First-principles data

Compound  Symmetry  System  Theory  Remark  Largest principal value of the r2SCAN+U BTE lattice thermal conductivity tensor at room temperature [W/m·K]  Directionally averaged isotopically pure lattice thermal conductivity κ$_{lat}$ at room temperature from the Boltzmann transport equation with r²SCAN+U [W/m·K]  r2SCAN+U phonon thermal conductivity in the a direction at room temperature from Boltzmann transport theory [W/m·K]  Lattice thermal conductivity along the b axis at room temperature (BTE, r2SCAN+U) [W/m·K]  κ$_{ph}$ ∥ c (300 K, BTE, r2SCAN with Hubbard U) [W/m·K]  expt.
CuCrO2  R-3m  temperature: 300  r2SCAN+U  without scattering by spins  75.44  69.11  62.76  62.76  75.44  thermal conductivity = 5.5 W/(m K) (polycrystal, 300 K)
Ni$_2$MnO$_4$  Cmmm  temperature: 300  r2SCAN+U  without scattering by spins  28.60  18.68  12.61  13.67  28.60  -